First-principles data

DFT-PBEsol predicts that NbMoCo6 (P-6m2) has a softest optical mode frequency at q = 0 (negative if unstable) of 139.0 cm⁻¹, a phonon-induced electrical resistivity parallel to the basal plane at room temperature of 16.74 micro-ohm cm, a ρ_c (phonon-limited, 300 K) of 11.46 micro-ohm cm, an electron-phonon coupling constant λ of 0.214 and an electronic mean free path ℓ at room temperature of 8.416 nm.
DFT-r2SCAN predicts that ZrTi2O3 (P-62m) has a mean atomic volume of 11.0 Å³/atom.
rSCAN gives ordered RbO3I0.5Br0.5 (R3m) an effective mass of electrons of 0.59 m₀.
rev-vdW-DF2 predicts that tin dichloride difluoride (SnCl2F2) (Immm) has a calculated band gap of 1.80 eV.
DFT-r2SCAN predicts that NaFe2TiO6 (C2) has a density ρ of 3.71 g/cc, an energy relative to competing phases of 114 meV per atom and an E_coh of 5.27 eV atom⁻¹.
Boltzmann equation in PET-MAD (on a structure that the potential relaxed and DFT didn't) predicts that Bi2Ga2Te5 (P-3m1) (temperature: 300) has a phonon mean free path at 50% cumulative lattice thermal conductivity at room temperature (BTE, machine-learning potential) of 37.1 nm.
r2SCAN+rVV10 with independent particles and HSE06's gap, where absorption reaches 1 per μm gives K2TeI2Cl4 (Pnnm) a photon energy at which the absorption coefficient reaches 1 μm⁻¹ of 2.49 eV.
DFT-r2SCAN predicts that anti-ThCr2Si2-type La2BiO2 (101) (11.6-Å-thick slab) (remark: doubtful: it includes the strain energy of another functional's geometry) has a surface energy γ of 0.83 J/m².
HSE06@PBE predicts that a sheet of ordered Mg0.5Cd0.5Cl2 (C2/m) (1L) has a calculated smallest direct gap of 5.612 eV.
TPSS predicts that PtCoO2 delafossite has a density of states within about 0.2 eV of the Fermi energy of 0.163 states/eV per atom and a ⟨v_F⟩ of 6.455 10⁵ m/s.
a fit to the RPA's screening (on r2SCAN's bands) gives chalcopyrite ZnGeP2 (I-42d) a range-separation parameter μ of 1.25 Å⁻¹.
PBE+D2 predicts that cubic diamond (carbon) (uniaxially strained by +1.6% along [001]) has a mean atomic volume of 5.7 Å³/atom. Experimentally, unstrained C (Fd-3m) has a volume of 5.67 Å³/atom (313 K, diffraction).